Calculated properties

Task: estimate the r2SCAN with independent particles and HSE06's gap, at 589 nm result for zircon-type yttrium orthovanadate (structure from r2SCAN relaxation).
Answer: refractive index 2.08 and birefringence 0.182
When it is measured, the refractive index is 1.97 (at 800 nm) and the size of the birefringence is 0.23 (tetragonal, single crystal, at 589 nm).

Q: What does hybrid DFT (HSE06) give for rutile-type zinc difluoride (remark: of the electrons alone, at long wavelengths)?
A: The refractive index is 1.51 and the birefringence is 0.0316.
As measured, it has a refractive index of 1.497 (rutile, single crystal).

Task: estimate the DFT (r2SCAN) result for niningerite (magnesium sulphide) (r2SCAN-D4 optimized structure) (remark: of the electrons alone, at long wavelengths).
Answer: refractive index 2.21 and birefringence 0.000
When MgS (Fm-3m) is measured, the refractive index is 2.268 (at 589 nm, 298 K).

Task: estimate the PBE0 result for SmAlO3 (space group Pnma) (remark: of the electrons alone, at long wavelengths).
Answer: refractive index 1.98 and birefringence 0.0320

Task: estimate the RPBE result for indium(III) phosphide (remark: of the electrons alone, at long wavelengths).
Answer: refractive index 3.44 and birefringence 0.000
Experimentally, it has a refractive index of 3.327 (at 1000 nm).

Task: estimate the RPBE result for chalcostibite copper antimony disulfide (remark: of the electrons alone, at long wavelengths).
Answer: refractive index 3.62 and birefringence 0.280

Q: What does r2SCAN+rVV10 with independent particles and r2SCAN+rVV10's gap, at long wavelengths give for rock-salt barium selenide (space group #225) (lattice parameters and atomic positions from r2SCAN+rVV10)?
A: The refractive index is 2.26 and the birefringence is 0.000.
In experiments on BaSe (Fm-3m), the refractive index is 2.289 (at 560 nm).

Task: estimate the HSEsol result for orthorhombic CaSi₂B₂O₈ (space group #62) (remark: of the electrons alone, at long wavelengths).
Answer: refractive index 1.63 and birefringence 0.00498
Experimentally, CaSi2B2O8 (Pnma) has a refractive index of 1.633 (danburite, at 589 nm) and a size of the birefringence of 0.006 (danburite, single crystal, at 589 nm, approximate, yellow natural gem).

Task: estimate the r2SCAN+rVV10 result for rock-salt SrS (space group Fm-3m) (remark: of the electrons alone, at long wavelengths).
Answer: refractive index 2.08 and birefringence 0.000
Experimentally, SrS (Fm-3m) has a refractive index of 2.107 (at 589 nm, 298 K).

Q: What does hybrid DFT (HSE06) give for orthorhombic indium(I) iodide (space group #63) (lattice parameters and atomic positions from r2SCAN+rVV10) (remark: on the structure from r²SCAN+rVV10, of the electrons alone, at long wavelengths)?
A: The refractive index is 2.95 and the birefringence is 0.247.